With DFT (r2SCAN), we obtain for ZnIn2Ga9 (P4/mmm) an interband ε2 (3 eV) of 7.9 and an interband ε2 (5 eV) of 1.5.

With DFT (r2SCAN), we obtain for Sc3B2N5 (I-4m2) an energy of formation of -1.08 eV/atom.

With v2-sregTM, we obtain for CoIrAl (F-43m) (spins up-up-down) a computed band gap of 0.00 eV.

With r2SCAN+rVV10, we obtain for H2TeCl6 (C2/c) an electrons per atom (filled shells, H 1s) of 0.4, a band centre from the valence band top (filled shells, H 1s) of -5.18 eV, an electrons per atom (filled shells, Te 5s) of 1.9, a band centre from the valence band top (filled shells, Te 5s) of -10.66 eV, an electrons per atom (filled shells, Te 5p) of 2.6 and an electrons per atom (filled shells, Cl 3p) of 5.3.

With DFT (r2SCAN), we obtain for the (101) face of LiGe (I41/a) (terminated by half a layer of Li, with Li, Ge and Ge beneath) a work function of 3.80 eV.

Calculations on Mg3Rh2Au (Cmmm) with DFT (r2SCAN) yield an elastic constant (C11) of 209 GPa, an elastic constant (C12) of 66.5 GPa, an elastic constant (C13) of 85.9 GPa, an elastic constant (C22) of 206 GPa, an elastic constant (C23) of 88.3 GPa and an elastic constant (C33) of 171 GPa.

Calculations on PrCo2In (Pmma) with DFT (PBEsol) yield a bulk modulus of 90 GPa.

Calculations on Pu2Pt2In (P4/mbm) with HSE03 (remark: not the ground state) yield a net moment of 2.07 μB/atom.

Calculations on Ag2AuTlTiSe4 (P-42m) with TPSS yield a volume of 29.0 Å³/atom.

With OFR2, we obtain for Y4RuNi3 (I4/mmm) (I4/mmm order with 42% unlike pairs) a density of states within about 0.4 eV of the Fermi level of 0.633 states/eV per atom.

With BEEF-vdW, we obtain for AgIn3Sb3 (I4mm) (at 6 GPa) a density of states within about 0.2 eV of the Fermi level of 0.505 states/eV per atom.

Calculations on Hg2GeF8 (C2/m) with DFT (r2SCAN) yield an electron mass (at 4° from [10−1]) of 0.39 m_e, an electron mass (at 26° from the normal to the ab plane) of 0.40 m_e and an electron mass (along b) of 0.52 m_e.

Calculations on C11H15NO4 (P21) with hybrid DFT (HSE06) yield a computed least direct gap of 4.49 eV and a computed band gap with spin-orbit coupling of 4.47 eV.

Calculations on Ba2CuO2Cl (R-3m) with r2SCAN+rVV10 yield a volume of 24.6 Å³/atom. Experiment gives it a volume of 24.99 Å³/atom (diffraction).

Calculations on Li2YBiTe4 (P2/m) with hybrid DFT (HSE06) yield an energy of formation of -1.05 eV/atom.

Calculations on Tm3As2S3 (I4/mmm) (wavelength: 1064, thickness: 10) with DFT (r2SCAN) yield a least plasma energy over polarisations of 0.53 eV, a ratio of the second-greatest to the greatest of the three principal plasma energies of 1, a reflectance at 1064 nm of 72 %, a plasmonic quality −ε1/ε2 at 1064 nm of 3.38, a lightness L* of 62 and a redness a* of 11.

With r2SCAN+rVV10, we obtain for melt-quenched amorphous Nb0.55Hf0.45O2.275 (remark: a learned potential made the glass) a harmonic heat capacity (500 K) of 0.430 J/(g K) and a harmonic heat capacity (600 K) of 0.445 J/(g K).

Calculations on YMgPdAu (F-43m) with DFT (r2SCAN) yield an interband ε2 (0.5 eV) of 71, an interband ε2 (0.75 eV) of 49, an interband ε2 (1 eV) of 16, an interband ε2 (1.25 eV) of 8.2, an interband ε2 (1.5 eV) of 5.5 and an interband ε2 (2 eV) of 3.3.

With DFT (PBEsol), we obtain for Cd2Ag3 (Immm) an energy of formation of -0.07 eV/atom.

Calculations on the (10-10) face of Sc2InSe (P63/mmc) with RPBE yield an adsorption energy of whole NH3 in RPBE of -0.73 eV.

With r2SCAN+U, we obtain for Ra2NiF6 (I4/mmm) a net moment of 0.00 μB/atom.

Calculations on LaRuZn4 (Pmma) with DFT (r2SCAN) yield an electrons per atom (filled shells, Zn 3d) of 10 and a band centre from the Fermi level (filled shells, Zn 3d) of -7.34 eV.

With r2SCAN+rVV10 with HSE06 band edges, we obtain for monolayer WSe2 on Ti(10-11) (remark: this method failed a lab check: a barrier's change between two contacts, against spectra) an electron barrier of 0.762 eV and a hole barrier of 0.987 eV.

With PET-OMat-S (machine-learned potential), we obtain for SrCaIrPtSn4 (Amm2) (-1% biaxial strain in the (001) plane) a volume of 24.1 Å³/atom.

With TASK, we obtain for GaBNP (P3m1) (at 4 GPa) a computed smallest direct gap of 1.075 eV.

With hybrid DFT (HSE06), we obtain for the (010) face of CuBSe2 (Pna21) (3.7 Å film) a computed smallest direct gap of 2.178 eV.

Calculations on ZnAlCr4S8 (F-43m) with DFT (r2SCAN) yield a mean phonon frequency (Zn) of 147 cm-1, a mean phonon frequency (Al) of 302 cm-1, a mean phonon frequency (Cr) of 227 cm-1 and a mean phonon frequency (S) of 267 cm-1.

With r2SCAN+rVV10, we obtain for Tl4Bi3SbSe8 (R-3m) a volume of 29.2 Å³/atom.

With r2SCAN+rVV10, we obtain for Y2Se5 (Cmcm) an absorption of a small sphere in water (400 to 700 nm) of 32 μm²/μm³ and an absorption of a small sphere in water (700 to 1350 nm) of 1.5 μm²/μm³.

With hybrid DFT (HSE06), we obtain for Zn on Al's site next to a vacancy of Al in wurtzite AlN (P63mc) (remark: Zn_Al–v_Al(+1) can rearrange into a lower defect; Zn_Al–v_Al can rearrange into a lower defect) a transition level above valence band (+1/0) of 0.52 eV and a transition level below conduction band (+1/0) of 5.08 eV.

With hybrid DFT (HSE06), we obtain for MgN2Cl2 (C2/m) a computed band gap of 7.31 eV.

Calculations on Hf4Mn3Ni (P2/m) with DFT (r2SCAN) yield a states at the Fermi level per eV per atom of its element (Hf 5d) of 0.80, a states at the Fermi level per eV per atom of its element (Mn 3d) of 0.50 and a states at the Fermi level per eV per atom of its element (Ni 3d) of 0.54.